Crystal & Space group & Case & Method & Remark & Result & experiment \\
\hline
NH$_{4}$CsCl$_{2}$ & No. 141 & - & r2SCAN & - & average net Bader charge per Cs atom 0.86 e; average net Bader charge per N atom -1.13 e; average net Bader charge per H atom 0.49 e; average net Bader charge per Cl atom -0.84 e & - \\
TlAgCuBr3 & P21/m & - & HSE06 & - & calculated E$_{gap}$ 3.18 eV & - \\
CaSc$_{2}$Te$_{4}$ & No. 10 & holes in the valence band & r2SCAN with spin–orbit coupling & The undoped crystal's own electrons and holes change the coefficient by 10 μV/K or more up to 10¹⁸ per cm³ at 300 K, up to 10¹⁹ at 600 K and up to 10²⁰ at 900 K, and the second set's often at heavier doping and lower temperature too. Those values hang on the gap, and on giving electrons and holes the same relaxation time. r2SCAN usually makes a gap too narrow. HSE06 gives these bands a gap of 0.54 eV & 900 K Seebeck coefficient when doped to 1e+18 carriers per cubic centimeter 13 uV/K; 900 K Seebeck coefficient when doped to 1e+19 carriers per cubic centimeter 75 uV/K; 900 K Seebeck coefficient when doped to 1e+20 carriers per cubic centimeter 157 uV/K & - \\
YZrRh & P-62m & - & r2SCAN & - & energy width ΔE of the hyperbolic window 0.00 eV; mean interband ε″ (800–2500 nm) 29 & - \\
Sr$_{2}$Fe$_{2}$OSe$_{2}$F$_{2}$ & No. 139 & - & r2SCAN & - & bulk modulus B 74 GPa & - \\
Cd(VO)$_{2}$(PO$_{4}$)$_{2}$ & No. 43 & - & r2SCAN+U & - & energy above hull (E$_{hull}$) 0.0 meV per atom; ρ$_{calc}$ 4.41 g/cc & - \\
BaGe4O9 & P321 & interstitial Ge, in the growth that favours it most & r2SCAN with HSE06 band edges & further charges may be stable; The perfect crystal gains by a distortion that a defect or a carrier set off in another calculation, so it is probably unstable at 0 K, and these numbers are for the undistorted form & defect formation energy of the +4 charge state for E$_{F}$ at the valence band edge -8.53 eV; defect formation energy of the +3 charge state for E$_{F}$ at the valence band edge -5.99 eV; defect formation energy of the +2 charge state for E$_{F}$ at the valence band edge -4.29 eV; defect formation energy of the +1 charge state for E$_{F}$ at the valence band edge 0.17 eV; defect formation energy of the 0 charge state for E$_{F}$ at the valence band edge 3.90 eV & - \\
Cs$_{2}$Bi$_{2}$Ga$_{2}$O$_{7}$ & No. 164 & - & r2SCAN & - & electron effective mass in the ab plane 0.70 mₑ; conduction-band effective mass along c 1.8 mₑ & - \\
Sc$_{5}$NiIn$_{4}$ & No. 123 & - & r2SCAN & - & nearest-neighbour bond length d(Sc–Ni) 2.73 Å; nearest-neighbour bond length d(Sc–In) 3.12 Å & - \\
a-In$_{0.53}$Ge$_{0.28}$Ga$_{0.19}$O$_{1.64}$ & - & - & r2SCAN+rVV10 & a learned potential made the glass & high-frequency relative permittivity (ε$_{∞}$) 3.87; static dielectric constant ε$_{0}$ 12.8 & - \\
La$_{2}$PtAl$_{6}$Si$_{4}$ & No. 166 & - & r2SCAN & - & (ρλ)_max (worst transport axis) 72.9 ×10⁻¹⁶ Ω m² & - \\
BaVO(H$_{2}$PO$_{4}$)(PO$_{4}$)·H$_{2}$O & No. 14 & - & HSE06 & - & calculated E$_{gap}$ 3.91 eV & - \\
ZnGaAsS & R3m & at 300 K & r2SCAN & - & Λ$_{median}$ of heat-carrying phonons 200 nm; median velocity of the phonons responsible for heat conduction 2.8 km/s; median heat-carrier lifetime 69 ps & - \\
Ca$_{3}$Pt$_{3}$In & No. 63 & - & r2SCAN & - & dip position in the reflection spectrum 490 nm; reflectivity at the dip 38 % & - \\
BAs(110)/rhombohedral CuAlO$_{2}$(01$\bar{1}$2) junction & - & - & r2SCAN+rVV10 & - & work of separation W$_{sep}$ 0.49 J/m2; closest atomic contact across the interface 1.47 Å; interface dipole 0.73 eV & - \\
YAG (YAG) & - & - & r2SCAN+rVV10 & - & formation energy -3.63 eV per atom & formation enthalpy -7177 kJ/mol, or -3.719 eV/atom (298 K, calorimetry) \\
Rb2PbCeO4 & P2/m & - & r2SCAN & - & bandgap (r2SCAN, SOC not included) 1.52 eV & - \\
ordered NbW$_{0.8}$Mo$_{0.2}$ & No. 123 & - & SevenNet-l3i5 (machine-learned potential) & - & minimum optical phonon frequency ω$_{min}$ at the Γ point (imaginary modes negative) 42.74 1/cm & - \\
Rb$_{3}$TlAs$_{2}$ & No. 72 & - & r2SCAN+rVV10 & - & energy above hull (E$_{hull}$) 23 meV per atom; cohesive energy 2.28 eV per atom; ρ$_{calc}$ 4.59 g/cc; formation energy with SOC -0.451 eV per atom & - \\
SrMgAgSn$_{2}$ & No. 119 & (100) facet, 13.8 Å slab & PET-OMAD-S (machine-learned potential) & - & surface formation energy 0.73 J/m2 & - \\
MgAg$_{2}$SnSe$_{4}$ & No. 121 & - & PET-OMAD-S (machine-learned potential) & - & minimum optical phonon frequency ω$_{min}$ at the Γ point (imaginary modes negative) 26.64 1/cm; lattice thermal conductivity (κ$_{xx}$ + κ$_{yy}$ + κ$_{zz}$)/3 at 300 K 0.696 W/(m K); 300 K lattice thermal conductivity (LTC) transverse to the c axis 0.732 W/(m K); c-axis phonon thermal conductivity κ$_{ph}$ at T = 300 K 0.624 W/(m K); isotropic average of the lattice thermal conductivity tensor at 300 K in the absence of isotopic disorder 0.699 W/(m K) & - \\
Ti$_{5}$MoC$_{6}$ & No. 12 & - & r2SCAN & - & orbital-resolved DOS at E$_{F}$ for Ti 3d (eV⁻¹ per Ti atom) 0.34; orbital-resolved DOS at E$_{F}$ for Mo 4d (eV⁻¹ per Mo atom) 0.94; orbital-resolved DOS at E$_{F}$ for C 2p (eV⁻¹ per C atom) 0.17 & - \\
Ba$_{2}$Au$_{4}$ZnGe$_{3}$ & No. 115 & Sb$_{Ge}$ center (4-fold site), x_Sb = 6.67% & PBEsol & - & density of states within about 0.4 eV of the Fermi energy 0.446 states/eV per atom & - \\
Sr$_{2}$BiScO$_{6}$ & No. 14 & Bi$_{Sc}$ center, at the chemical potential limit most favorable to the defect & r2SCAN with HSE06 band edges & further charges may be stable & defect formation energy of the +2 charge state for E$_{F}$ at the valence band edge -3.45 eV; defect formation energy of the +1 charge state for E$_{F}$ at the valence band edge -1.28 eV; defect formation energy of the 0 charge state for E$_{F}$ at the valence band edge 0.88 eV & - \\